Computed values

We ran DFT-PBEsol on NaTl-type GaLi and found that its lowest optical phonon frequency at Γ (imaginary shown as negative) is 173.5 cm⁻¹, its average linear CTE at 300 K is 26.89 ppm/K, its Grüneisen parameter at 300 K is 1.512, its constant-pressure heat capacity (Cp) at 300 K is 46.50 J/(mol K) and its absolute entropy at 298.15 K is 57.12 J/(mol K). In experiments on VB2 (AlB2 type, P6/mmm) at ambient pressure, the heat capacity is 46.98 J/(mol K). In experiments on VB2 (P6/mmm) at ambient pressure, the linear thermal expansion coefficient is 7.6 10⁻⁶/K (300 to 1300 K) and the linear thermal expansion coefficient is 4.7 10⁻⁶/K (in the basal plane, 300 K, high-temperature X-ray powder diffraction). We ran DFT-PBEsol on AlB2-type VB2 [P6/mmm] (at 10 GPa) and found that its lowest optical phonon frequency at Γ (imaginary shown as negative) is 511.9 cm⁻¹, its average linear CTE at 300 K is 4.576 ppm/K, its α⊥c(300 K) is 2.909 ppm/K, its linear expansion coefficient α∥c at 300 K is 7.910 ppm/K, its Grüneisen parameter at 300 K is 1.413 and its constant-pressure heat capacity (Cp) at 300 K is 43.95 J/(mol K).